When GaHfMoO6 (P42nm) is calculated with DFT-HSE06, the max. abs. magnetic moment per Mo atom (within atomic spheres) is 0.53 Bohr magnetons.
When CaAcOsO6 (P312) is calculated with DFT-HSE06, the max. abs. magnetic moment per Os atom (within atomic spheres) is 0.44 Bohr magnetons.
We ran DFT-HSE06 on CoK2O4Sn (I-4) and found that its max. abs. magnetic moment per Co atom (within atomic spheres) is 2.52 Bohr magnetons.
We ran DFT-HSE06 on ordered Cs0.5K0.5FeBr4 (P-1) and found that its max. abs. magnetic moment per Fe atom (within atomic spheres) is 3.93 Bohr magnetons and its max. abs. magnetic moment per Br atom (within atomic spheres) is 0.14 Bohr magnetons.
When CaCuGeO4·H2O (P21/c) is calculated with DFT-HSE06, the max. abs. magnetic moment per Cu atom (within atomic spheres) is 0.73 Bohr magnetons.
We ran DFT-HSE06 on Ca2NiO6W (C2/m) and found that its max. abs. magnetic moment per Ni atom (within atomic spheres) is 1.72 Bohr magnetons. When Ca2NiO6W (P21/c) is measured, the ordered moment is 1.94 μB (for Ni, 10 K, neutron powder diffraction).
We ran DFT-HSE06 on BiCaCr2O8 (F222) and found that its max. abs. magnetic moment per Cr atom (within atomic spheres) is 0.75 Bohr magnetons.
When BiBr6Cr (C2) is calculated with DFT-HSE06, the max. abs. magnetic moment per Cr atom (within atomic spheres) is 2.92 Bohr magnetons.
We ran DFT-HSE06 on CsY10C4I18 (P-1) and found that its max. abs. magnetic moment per Y atom (within atomic spheres) is 0.11 Bohr magnetons.
When Fe3F8·2H2O (P-1) is calculated with DFT-HSE06, the max. abs. magnetic moment per Fe atom (within atomic spheres) is 4.12 Bohr magnetons and the max. abs. magnetic moment per F atom (within atomic spheres) is 0.11 Bohr magnetons.
We ran DFT-HSE06 on CeCl8CuRb2 (P-1) and found that its max. abs. magnetic moment per Cu atom (within atomic spheres) is 0.66 Bohr magnetons.
When Cu2HgO3 (Pmmn) is calculated with DFT-HSE06, the max. abs. magnetic moment per Cu atom (within atomic spheres) is 0.69 Bohr magnetons.
We ran DFT-HSE06 on LaUCl6 (P-6) and found that its max. abs. magnetic moment per U atom (within atomic spheres) is 2.78 Bohr magnetons.
We ran DFT-HSE06 on ClKO2V (P21/m) and found that its max. abs. magnetic moment per V atom (within atomic spheres) is 0.71 Bohr magnetons.
We ran DFT-HSE06 on Br6CsUV (P312) and found that its max. abs. magnetic moment per U atom (within atomic spheres) is 2.78 Bohr magnetons and its max. abs. magnetic moment per V atom (within atomic spheres) is 2.60 Bohr magnetons.
When Al2Ba2CoF14Mn (C2/c) is calculated with DFT-HSE06, the max. abs. magnetic moment per Mn atom (within atomic spheres) is 4.25 Bohr magnetons and the max. abs. magnetic moment per Co atom (within atomic spheres) is 2.65 Bohr magnetons.
We ran DFT-HSE06 on Na5O6U (C2/m) and found that its max. abs. magnetic moment per O atom (within atomic spheres) is 0.18 Bohr magnetons.
When CaCe2Na3S6 (C2/m) is calculated with DFT-HSE06, the max. abs. magnetic moment per Ce atom (within atomic spheres) is 0.62 Bohr magnetons.
We ran DFT-HSE06 on CuO6PoSr2 (I4/m) and found that its max. abs. magnetic moment per Cu atom (within atomic spheres) is 0.76 Bohr magnetons.
We ran DFT-HSE06 on B13N2 (R-3m) and found that its max. abs. magnetic moment per B atom (within atomic spheres) is 0.18 Bohr magnetons.
We ran DFT-HSE06 on C-type FeO9P3 and found that its max. abs. magnetic moment per Fe atom (within atomic spheres) is 4.14 Bohr magnetons.
We ran DFT-HSE06 on KO4PaV (Imma) and found that its max. abs. magnetic moment per V atom (within atomic spheres) is 2.24 Bohr magnetons.
We ran DFT-HSE06 on K6PtF12 (R-3) and found that its max. abs. magnetic moment per F atom (within atomic spheres) is 0.34 Bohr magnetons.
We ran DFT-HSE06 on Co9Cu3O16 (R3m) and found that its max. abs. magnetic moment per Co atom (within atomic spheres) is 2.52 Bohr magnetons, its max. abs. magnetic moment per Cu atom (within atomic spheres) is 1.05 Bohr magnetons and its max. abs. magnetic moment per O atom (within atomic spheres) is 0.19 Bohr magnetons.